compound; symmetry; measured; theory; computed energy gap [eV]
tetragonal Rb2PoI6; I4/m; -; DFT-HSE06; 2.44
tetragonal Mg4InBi; P4/mmm; -; DFT-r2SCAN; 0.00
hexagonal SrIn2As2; P63/mmc; -; DFT-HSE06; 0.26
orthorhombic yttrium oxyfluoride (YOF); Fddd; YOF (R-3m): band gap 7.2 eV (powder); GW (G₀W₀@r2SCAN); 7.66